| Crystal | Method | Formation energy [eV per atom] | experimental value |
|---|---|---|---|
| CaF2-type platinum dialuminide | r2SCAN | -0.97 | formation enthalpy -252 kJ/mol (quoted from the de Boer and Pretorius compilations) |